We ran HSE on TiNb3P6O24 [#1] and found that its calculated smallest valence-to-conduction band separation at the same k-point is 1.19 eV.

When CdI3 [#5] is calculated with HSE, the calculated largest E_g near the Fermi energy is 2.782 eV and the calculated energy of the lowest unoccupied state relative to the highest occupied state is 2.782 eV.

When Rb2B2Se7 [#15] is calculated with r²SCAN, the calculated E_gap is 2.11 eV.

We ran r²SCAN on Y2GeO7C [#2] (T = 300 K) and found that its 50% thermal conductivity accumulation frequency is 64 cm^-1 and its 90% thermal conductivity accumulation frequency is 192 cm^-1.

We ran r²SCAN + spin-orbit coupling on AgLaO2 [#194] and found that its band gap E_g including spin-orbit coupling (r2SCAN) is 3.23 eV.

We ran GGA-PBEsol on the (010) surface plane of HgCdBeTe3 [#8] (t_film = 10.9 Å) and found that its conduction band minimum below the vacuum level is 3.81 eV.

We ran HSE on SnInCo2O6 [#146] and found that its calculated smallest valence-to-conduction band separation at the same k-point is 3.45 eV and its calculated band gap including spin-orbit coupling is 3.21 eV.

We ran HSE03 on CaSc2ZrO6 [R3] (at 7.5 GPa) and found that its calculated E_gap is 5.94 eV.

When CdSnSbAs [I212121] is calculated with r²SCAN + spin-orbit coupling (remark: The undoped crystal's own electrons and holes change the coefficient by 10 μV/K or more up to 10¹⁹ per cm³ at 300 K, up to 10¹⁹ at 600 K and up to 10²⁰ at 900 K, and the second set's often at heavier doping and lower temperature too. Those values, of which some even have their sign reversed, hang on the gap, and on giving electrons and holes the same relaxation time. r2SCAN usually makes a gap too narrow. HSE06 gives these bands a gap of 0.01 eV), the undoped electrical conductivity over relaxation time along the c axis at 300 K is 0.55 ×10¹⁸ per Ω m s, the undoped electrical conductivity over relaxation time along the c axis at 600 K is 1.5 ×10¹⁸ per Ω m s and the undoped electrical conductivity over relaxation time along the c axis at 900 K is 3.1 ×10¹⁸ per Ω m s.

We ran r²SCAN+rVV10 on the AlGaAs2(112) [zincblende (110)]/AgInS2(110) heterointerface, lattice match 2 (remark: not checked against measurements) and found that its VBM of AlGaAs2 relative to AgInS2 is 0.42 eV and its CBM of AlGaAs2 relative to AgInS2 is 1.00 eV.

When Sr2BaCsGe4 [#35] is calculated with r²SCAN, the crystallographic density D_x is 4.29 g/cm3, the ΔE vs. competing phases is 80 meV atom⁻¹, the E_coh per atom is 3.27 eV atom⁻¹ and the electronic density of states at the Fermi level N(E_F) is 0.16 per eV per atom.

We ran r²SCAN on WLuO4Cl [#2] (T = 300 K) and found that its 100 × F_cubic/F_harmonic at classical thermal displacements is 14, its percent 4-phonon contribution to τ⁻¹ of heat-carrying phonons is 12 and its wave-like tunneling share of κ_L in percent is 9.

When delafossite copper indium oxide is calculated with revTPSS, the a-axis length is 3.314 Å and the unit cell dimension c is 17.410 Å. Measurements on it find a = 3.29, c = 17.39 Å (3-layer polytype, powder).

We ran HSE on Sm(NH2SO3)3·H2O [P-1] (remark: 4f levels left out) and found that its calculated monolayer energy gap is 6.91 eV.

We ran r²SCAN with HSE06 band edges on the ZrSi2–Si(110) interface, with Be segregated at the interface (remark: this method failed its lab check) and found that its Schottky barrier to the conduction band is 0.53 eV and its Schottky barrier to the valence band is 0.59 eV.

When Cl substituting for Te (site 3 of 6) in a sheet of SnSb3Te6 (1 in 12) is calculated with HSE (remark: doubtful), the WF is 5.02 eV.